Simulation summary

## CaCu5-type GdFe₅
r2SCAN results
volume: 15.1 A^3/atom
expt.: volume = 14.36 Å³/atom (diffraction)

## MnAu₄Cd₃ (I4/mmm)
PBEsol results
volume: 17.7 A^3/atom